Computed values

compound	symmetry	method	remark	result	lab value
lithium titanium iodide (Li6TiI8)	R-3m	HSE06	-	computed min. direct gap 2.78 eV; computed band gap with SOC 2.73 eV	-
C$_{3}$H$_{6}$BiI$_{2}$NS$_{2}$	C2/c, No. 15	r2SCAN+rVV10	-	computed min. direct gap 2.95 eV; computed band gap with SOC 2.14 eV	-
tetragonal spinel Cu$_{2}$GeO$_{4}$	-	r2SCAN+U	-	computed min. direct gap 2.28 eV	-
rock-salt NaH	-	GW (G0W0 from r2SCAN)	-	computed min. direct gap 7.67 eV; Z$_{VBM}$ 0.77; QP weight at the CBM 0.83	-
NaLi$_{2}$ICl$_{6}$	P1, No. 1	HSE06	-	computed min. direct gap 3.23 eV; computed band gap with SOC 3.10 eV; computed direct band gap with SOC 3.12 eV	-
RaCl$_{4}$	C2/m, No. 12	HSE06	-	computed min. direct gap 3.90 eV; computed band gap with SOC 3.79 eV; computed direct band gap with SOC 3.90 eV	-
YNbO$_{4}$	C2/m, No. 12	HSE06	-	computed min. direct gap 5.44 eV; computed band gap with SOC 4.87 eV	YNbO4 (C2/c): band gap 4.1 eV (powder, absorption edge and luminescence excitation); YNbO4 (monoclinic fergusonite, C2/c): band gap 4.55 eV (powder, UV-vis diffuse reflectance)
Ag$_{2}$SiSe$_{3}$	Cc, No. 9	HSE06	-	computed min. direct gap 2.19 eV; computed band gap with SOC 1.99 eV	-
Hg$_{3}$In$_{2}$Se$_{6}$	R3, No. 146	HSE06	-	computed min. direct gap 0.95 eV	-
Cs$_{2}$SrI$_{2}$Cl$_{2}$	I4/mmm, No. 139	HSE06	-	computed min. direct gap 5.26 eV; computed band gap with SOC 4.93 eV; computed direct band gap with SOC 4.93 eV	-
LiCeIn$_{2}$Br$_{6}$	P2$_{1}$/c, No. 14	r2SCAN+U	-	computed min. direct gap 2.11 eV	-
TlAlF4	I4/mcm	HSE06	-	computed min. direct gap 5.42 eV; computed band gap with SOC 5.18 eV; computed direct band gap with SOC 5.18 eV	-
TiO(SO$_{4}$)	Pnma, No. 62	HSE06	-	computed min. direct gap 3.71 eV	-
Rb$_{2}$SrUTe$_{4}$	P2/m, No. 10	r2SCAN+rVV10	-	computed min. direct gap 0.62 eV; computed band gap with SOC 0.00 eV	-
Ca$_{3}$Fe$_{2}$O$_{5}$Cl$_{2}$	I4/mmm, No. 139	GW (G0W0 from r2SCAN)	-	computed min. direct gap 2.65 eV; computed band gap with SOC 2.61 eV; Z$_{VBM}$ 0.71; QP weight at the CBM 0.64	band gap 2.08 eV (ellipsometry), optical gap 2.08 eV (from a direct-gap Tauc fit, at an unstated temperature, by optical absorption)
wittichenite BiCu$_{3}$S$_{3}$	-	revPBE+D3	it relaxed far from the starting structure	computed min. direct gap 0.77 eV	BiCu3S3 (P212121): smallest direct gap 1.18 eV (film, 80 K, optical absorption onset)